Computed values

## PtNiLa2C [P4/mmm]
r²SCAN results
real part of the dielectric function at 633 nm: 1.9
Im(ε) at 633 nm: 14

## Bi2AuAgSr2 [P-6m2]
r2SCAN+rVV10 results
elastic stiffness constant C11: 108 GPa
elastic stiffness constant C12: 53.3 GPa
elastic stiffness constant C13: 19.2 GPa
elastic stiffness constant C33: 53.3 GPa
elastic stiffness constant C44: 23.2 GPa

## Ra2PoO4 [I4/mmm]
r²SCAN results
effective mass of electrons in the (001) plane: 0.12 m_e
effective electron mass in the c direction: 0.60 m_e

## hexagonal FeGe [P6/mmm]
r²SCAN results
formation enthalpy: 0.01 eV atom⁻¹

## Ti3BN [C2/m]
r²SCAN results
mass density: 4.82 g cm⁻³
decomposition energy ΔEd (compound minus competing phases): 14 meV atom⁻¹
atomisation energy per atom: 6.21 eV atom⁻¹
density of states at the Fermi level: 0.52 per eV per atom

## PdBa2P2 [C2/m]
r2SCAN+rVV10 results
Bader volume averaged over Ba sites: 26.9 Å3
Bader volume averaged over Pd sites: 22.6 Å3
Bader volume averaged over P sites: 27.9 Å3

## PdBr3 [C2/m], freestanding sheet, 1 layer
optB88-vdW results
remark: doubtful
cleavage energy: 0.40 J m-2

## Ga2B4As3Sb3 [P3m1], +1% biaxial strain in the (0001) plane
GGA-PBEsol results
total energy per atom referenced to zero strain: 2.512 meV atom⁻¹
direction-averaged in-plane stress σip (positive for tension): 2.121 GPa

## C8H14CuO12 [P2_1]
r2SCAN+rVV10 results
elastic stiffness constant C11: 110 GPa
elastic stiffness constant C12: 17.8 GPa
elastic stiffness constant C13: 8.9 GPa
elastic stiffness constant C22: 49.8 GPa
elastic stiffness constant C23: 16.6 GPa
elastic stiffness constant C33: 27.6 GPa

## Fe2VS3 [P21/m]
r2SCAN+rVV10 results
E_hull: 78 meV atom⁻¹
atomisation energy per atom: 4.73 eV atom⁻¹
mass density: 4.04 g cm⁻³

## RuSiO5 [P2_1]
r2SCAN+rVV10 results
mass density: 4.10 g cm⁻³
decomposition energy ΔEd (compound minus competing phases): 80 meV atom⁻¹
atomisation energy per atom: 5.45 eV atom⁻¹
density of states at the Fermi level: 0.06 per eV per atom

## Sc7SiS5 [Cmcm]
r²SCAN results
N(EF): 0.63 per eV per atom

## F-43m CuCl(110) on Fd-3m Si(110), fit 2
r2SCAN+rVV10 results
remark: this method missed its lab check
valence band step from Si to CuCl: 0.83 eV
conduction band step from Si to CuCl: 0.97 eV

## ZnCaSrP2 [Cmc2_1], hydrogen in an interstitial position, in the growth that favours it most
r2SCAN with HSE06 band edges results
defect formation energy ΔHD,q (q = +1, EF = EV): 0.64 eV
defect formation energy ΔHD,q (q = -1, EF = EV): 2.13 eV

## Zn5RuTi6 [Cmmm]
r²SCAN results
elastic stiffness constant C44: 104 GPa
elastic stiffness constant C55: 101 GPa
elastic stiffness constant C66: 31.7 GPa

## YRu3P4 [P-1]
r2SCAN+rVV10 results
mass density: 7.01 g cm⁻³
decomposition energy ΔEd (compound minus competing phases): 65 meV atom⁻¹
atomisation energy per atom: 5.74 eV atom⁻¹
density of states at the Fermi level: 0.25 per eV per atom

## CrHg2Rb2Br4 [I4/mmm]
r2SCAN+rVV10 results
formation enthalpy: -1.20 eV atom⁻¹

## ordered Ba0.5Sr1.5Mg [P4mm]
r²SCAN results
Ba 5p orbital occupancy per atom: 6.0
DOS-weighted average of E − EF over occupied Ba 5p states: -14.43 eV

## RhLa2Ge2 [C2/m]
r²SCAN results
imaginary part of the dielectric constant due to interband transitions at 3 eV: 12
imaginary part of the dielectric constant due to interband transitions at 5 eV: 8.8

## Pt2NiZnO6 [Cmmm]
r2SCAN+U results
effective mass of electrons: 2.70 m_e

## Mo5Si2 [P2]
r²SCAN results
mass density: 8.75 g cm⁻³
decomposition energy ΔEd (compound minus competing phases): 49 meV atom⁻¹
atomisation energy per atom: 5.66 eV atom⁻¹
density of states at the Fermi level: 0.46 per eV per atom

## Dy2O3 [R-3c]
r²SCAN results
bulk modulus B: 153 GPa
experiment: Dy2O3 (Ia-3): bulk modulus 144 GPa (powder, sonic resonance)

## ferroelectric CsH2AsO4, conduction-band electrons
HSE06 with spin–orbit coupling results
thermopower at 900 K for a doping level of 1e+18 cm⁻³: -545 μV/K
thermopower at 900 K for a doping level of 1e+19 cm⁻³: -348 μV/K
thermopower at 900 K for a doping level of 1e+20 cm⁻³: -165 μV/K

## C7H5Br2NO2 [P-1], +1% uniaxial strain along [010]
r2SCAN+D3(BJ) results
remark: doubtful
effective mass of electrons: 5.84 m_e